Computed values

Formula  Symmetry  System  Method  Result  observed
Al(SCN)Cl2  Pmc2_1, #26  -  r2SCAN+rVV10  total (electronic + ionic) dielectric constant 6  -
MgPd2Cd  P4/mmm  no spin  r2SCAN meta-GGA  bulk elastic modulus 116 GPa  -
LaGaAl  P-6m2, #187  -  DFT-LDA  ρ 5.64 g/cm3; total density of states (TDOS) at EF 0.61 per eV per atom  -
hexagonal antiperovskite Ba3SbN  P6_3/mmc, #194  -  HSE06 hybrid DFT  computed E_gap 1.4 eV  -
Hf3ZrS4Se4  P3m1  sheet, 2 layers  PBE+D3(BJ)  cleavage energy 0.5 J/m²  -
Na3Sr3GaP4  P6_3mc, #186  -  r2SCAN meta-GGA  magnetic moment 0.0 μB/atom  -
Ni6Sn2GeSi  Pmm2, #25  (001) facet  RPBE  ΔE_Cl (RPBE) -0.92 eV; RPBE adsorption energy of OH 0.04 eV; ΔE_Cl* − ΔE_OH* from RPBE -0.96 eV  -
TiMn2B4  Immm  -  r2SCAN meta-GGA  max. atomic moment 2.35 μ_B; μ0M 0.90 T; absolute DOS spin polarization at EF 2 %; ferromagnetic stabilization energy relative to the lowest competing magnetic order 24.3 meV per magnetic atom  -
spinel CdCr2Se4  Fd-3m, #227  -1% uniaxial strain parallel to [111]  r2SCAN meta-GGA  magnetic moment 0.9 μB/atom  unstrained CdCr2Se4 (Fd-3m): saturation moment per atom 0.8543 μB (magnetometry)
cubic MnZrF6  -  -  r2SCAN+U  ρ 3.08 g/cm3; energy above the convex hull of competing phases 5 meV per atom  density 3.177 g/cm³ (cubic, ordered ReO3 type, X-ray density)
Bi2InPSe3  R3m, #160  -  rev-vdW-DF2  ρ 6.65 g/cm3; energy above the convex hull of competing phases 76 meV per atom  -
Zr4Al2CN  P-3m1, #164  -  r2SCAN meta-GGA  minimum optical phonon frequency ω_min at the Γ point (imaginary modes negative) 74.03 cm-1  -
O3-NaTiO2  R-3m  -  r2SCAN+U  max. atomic moment 0.68 μ_B; μ0M 0.00 T; ferromagnetic stabilization energy relative to the lowest competing magnetic order -17 meV per magnetic atom  -
Y3ScZn4  Im-3m  -  r2SCAN meta-GGA  energy above the convex hull of competing phases 25 meV per atom; total density of states (TDOS) at EF 0.98 per eV per atom  -
NaTlO2  R-3m  neutral Cu interstitial, 28-atom cell  r2SCAN meta-GGA  maximum atomic displacement in the host lattice 0.689 Å  -
ordered Mg0.5Zn0.5O  P3m1, #156  (11-20) facet, film 8.2 angstroms in thickness  GGA-PBE  average nearest-neighbor distance 1.941 Å; film thickness (nucleus to nucleus) 6.618 Å; minimum interatomic distance 1.880 Å  -